Calculated properties

Calculations on NiGa₂ in Im3̄m with a learned potential yield an energy of the lowest competing structure found in a search relative to this crystal (both relaxed with a machine-learning potential, not DFT) of -56 meV per atom.

With r²SCAN+rVV10, we obtain for Ge₃As₂Se₆ in R3̄m a layer exfoliation energy of 20.2 meV Å⁻², an exfoliation energy E_exf of 24 meV per atom, a monolayer ionization energy of 4.92 eV and a monolayer electron affinity of 4.48 eV.

Calculations on ordered Mg₀.₅Zn₀.₅ZrRh₂ in R3̄m with DFT (r2SCAN) yield an absorption cross section per particle volume (C_abs/V) for a small sphere immersed in water, 400 to 700 nm of 15 μm²/μm³ and an absorption cross section per particle volume (C_abs/V) for a small sphere immersed in water, 700 to 1350 nm of 4.9 μm²/μm³.

With DFT (r2SCAN), we obtain for BaCeN₂ in P6₃/mmc a Bader partial charge averaged over Ba sites of 1.30 e, a Bader partial charge averaged over Ce sites of 2.00 e and a Bader partial charge averaged over N sites of -1.65 e.

Calculations on SrCuScSe2S in Cmcm with HSE06 with spin–orbit coupling yield an undoped a-axis Seebeck coefficient at 900 K of -200 uV/K and a thermoelectric power of the undoped crystal parallel to the b axis at 900 K of -150 uV/K.

Calculations on Mg₂GeS₄ in Fd3̄m with DFT-PBEsol (remark: without LO-TO splitting) yield a maximum zone-center phonon frequency (no LO-TO splitting) of 386 cm^-1.

With hybrid DFT (HSE06), we obtain for TlSbO3 in R-3 a calculated energy band gap of 3.27 eV.

Calculations on Al on Ti's site in pre-perovskite PbTiO3 in I4/m with derived from HSE06, and from the study of a defect (r²SCAN, against HSE06's band edges, with one trapped carrier's self-interaction removed) yield a depth of the dopant acceptor level from the nearest band edge of 0.79 eV.

With DFT (r2SCAN), we obtain for Tb3ONSe2 in C2/m a K/μ of 1.77, a compressional wave velocity of 4.34 km/s, a shear-wave speed c_s of 2.46 km/s, a v_m of 2.74 km/s, a Debye temperature T_D of 296 K and a minimum lattice contribution to the thermal conductivity of 0.68 W/mK.

With DFT (r2SCAN), we obtain for Cs₂AlU₃O₁₂ in R3̄m a total magnetic moment per atom of 0.00 μB per atom.

When AgCd2GaS4 (Pmn21) is measured, the volume is 23.30 Å³/atom (293 K, diffraction). Calculations on wurtz-stannite AgCd₂GaS₄ with DFT (r2SCAN) yield a cell volume per atom of 23.5 Å³/atom.

Calculations on Sc₆Hf₂Zr in P6̄m2 with DFT (r2SCAN) yield a number of electrons in occupied 3d states per Sc atom of 1.8, a normalized first moment of the occupied Sc 3d projected density of states about E_F of -0.91 eV, a number of electrons in occupied 5d states per Hf atom of 3.1, a normalized first moment of the occupied Hf 5d projected density of states about E_F of -1.26 eV, a number of electrons in occupied 4d states per Zr atom of 3.2 and a normalized first moment of the occupied Zr 4d projected density of states about E_F of -1.18 eV.

Calculations on BeSi₂C₃ in P6₃/mmc with DFT (r2SCAN) yield a cohesive energy of the solid of 5.93 eV/atom.

Calculations on ZrW₂N₄ in Pmc2₁ with DFT (r2SCAN) yield a ΔE_f of -1.09 eV/atom.

With DFT (r2SCAN), we obtain for Y₂RhGa₃ in P6₃/mmc a μ_Y of 0.10 μ_B.

Calculations on Lu₃Co₂Si₃ in Cmcm with DFT (r2SCAN) (remark: the magnetic order is undecided) yield a total magnetic moment per atom of 0.00 μB per atom.